Calculated properties

Cu2O (red copper oxide) [Fd-3m] by r²SCAN -> static dielectric constant 3 [measured: Cu2O (Pn-3m): static permittivity = 7.1]
Ca8Sb5Br [I-4], 121Sb Mössbauer spectrum by r²SCAN+rVV10 -> ⟨δ⟩ relative to InSb 1.56 mm/s
2H-tungsten(IV) telluride by TM -> calculated smallest direct gap 0.982 eV
Pd2Te [P6_3/mmc] by r²SCAN -> lowest ω_opt(Γ) (< 0 if imaginary) 74.11 cm^-1
ErCu3O2(SeO3)2Cl [Pmmn] by r²SCAN+U -> number of electrons in occupied 5d states per Er atom 1.1, normalized first moment of the occupied Er 5d projected density of states about the VBM -4.39 eV, number of electrons in occupied 3d states per Cu atom 9.2, normalized first moment of the occupied Cu 3d projected density of states about the VBM -3.57 eV, number of electrons in occupied 4p states per Se atom 2.1, normalized first moment of the occupied Se 4p projected density of states about the VBM -5.89 eV
K3H2I3 [C2/m] by r²SCAN+rVV10 shifted to the HSE06 gap -> long-wavelength refractive index 1.67, ε_∞ 2.78, n(589 nm) 1.70, optical birefringence (λ → ∞) 0.028, birefringence at 589 nm 0.030, Abbe number (ν_d) 27
Ge5Si2C [Cmm2], neutral Cu interstitial, 32-atom cell, from the pure elements by HSE06 (remark: doubtful: it includes the strain energy of another functional's geometry) -> ΔE_f 1.3 eV
Rb2CaSe2O8 [R-3m], -0.75% biaxial strain in the (0001) plane by HSE06 -> calculated band gap 6.0 eV
YFeSbO6 [P312] by r²SCAN+U -> second-order elastic constant C11 273 GPa, second-order elastic constant C12 132 GPa, second-order elastic constant C13 100 GPa, second-order elastic constant C33 188 GPa, second-order elastic constant C44 79.2 GPa, second-order elastic constant C15 24.2 GPa
K2Ta4O11 [R-3c] by r²SCAN -> atomisation energy per atom including spin-orbit effects 6.72 eV/atom
cubic Dy2O3 (110)/orthorhombic GeAsSe (001) stack by r²SCAN+rVV10 -> ideal work of separation (W_sep) 0.421 J m-2, d_min (film–substrate) 2.81 Å, interface dipole -0.471 eV
Sr2CuZnGa2 [Ibam] by r²SCAN -> shear modulus G 24.9 GPa, Young's modulus (Y) 62.1 GPa, Poisson coefficient 0.25, calculated density 5.15 g/cm^3, hydrostatic bulk modulus 40.3 GPa, universal anisotropic index 0.57
Ce2IrPdGe4 [Amm2] by r²SCAN -> plasma frequency 2.96 eV, root mean square (RMS) electron velocity on the Fermi surface 3.32 ×10⁵ m/s, electrical resistivity times electron MFP 20.5 ×10⁻¹⁶ Ω m², smallest intraband plasma frequency 1.81 eV, largest principal value of ω_p 3.69 eV, resistivity–mean free path product along the best axis 13.3 ×10⁻¹⁶ Ω m²
PbReO4Cl [Pmn21] by r²SCAN -> second-order elastic constant C11 61.0 GPa, second-order elastic constant C12 18.0 GPa, second-order elastic constant C13 11.8 GPa, second-order elastic constant C22 61.8 GPa, second-order elastic constant C23 16.3 GPa, second-order elastic constant C33 27.4 GPa
Mg5Zn [Cm] by r²SCAN -> second-order elastic constant C44 25.2 GPa, second-order elastic constant C55 19.4 GPa, second-order elastic constant C66 28.3 GPa, second-order elastic constant C15 -5.9 GPa, second-order elastic constant C25 5.3 GPa, second-order elastic constant C35 3.0 GPa
Bi2S3 (bismuth sulphide) [P6_3mc] by r²SCAN+rVV10 -> magnetic moment per atom 0.0 μB per atom
CsI3 (caesium triiodide) [Pnma] by HSE06 -> calculated E_g^dir 2.76 eV, calculated fundamental gap including spin–orbit effects 2.48 eV, calculated minimum direct band gap with spin-orbit coupling 2.50 eV [measured: band gap = 1.79 eV (single crystal)]
Mg8Pt2Ag [C2/m] by r²SCAN -> reflectance at a wavelength of 450 nm 79 %, reflectance at a wavelength of 550 nm 78 %, reflectance at a wavelength of 633 nm 79 %, reflectance at a wavelength of 650 nm 79 %
CaYCuS3 [Pnma] by r²SCAN -> ⟨V_Bader⟩(Ca) 13.3 Å^3, ⟨V_Bader⟩(Y) 14.5 Å^3, ⟨V_Bader⟩(Cu) 12.9 Å^3, ⟨V_Bader⟩(S) 26.1 Å^3
ZrTiPt [Imma] by r²SCAN -> V_zz at the Zr nucleus 3.19 ×10²¹ V/m², EFG asymmetry parameter η at the Zr site 0.15, modulus of the zirconium nuclear quadrupole coupling e²Qq/h 13.6 MHz, highest Zr NQR frequency 4.05 MHz, V_zz at the Ti nucleus -2.20 ×10²¹ V/m², EFG asymmetry parameter η at the Ti site 0.92
Sr2ZnWO6 (strontium zinc tungstate) [I4/m], (112)-oriented surface, 2 O termination above O, from the bulk band edges by HSE06 -> E_vac − E_CBM 2.8 eV
Ba2Pt4CuGe3 [P-4m2] by r²SCAN -> formation energy from the elements -0.7 eV/atom
GdNiGe3 [Cmmm] by r²SCAN -> number of electrons in occupied 4s states per Ge atom 1.4, occupied Ge 4s band centre relative to E_F -9.09 eV, number of electrons in occupied 4p states per Ge atom 2.8, occupied Ge 4p band centre relative to E_F -3.64 eV
BaCaZnAu2 [I-4m2] by PBEsol -> lowest ω_opt(Γ) (< 0 if imaginary) 30.84 cm^-1, e-ph resistivity at room temperature (I ∥ ab) 64.67 μΩ cm, c-axis resistivity due to electron-phonon scattering at room temperature 55.72 μΩ cm, e-ph coupling constant 0.806, electron mean free path (EMFP) at room temperature 3.022 nm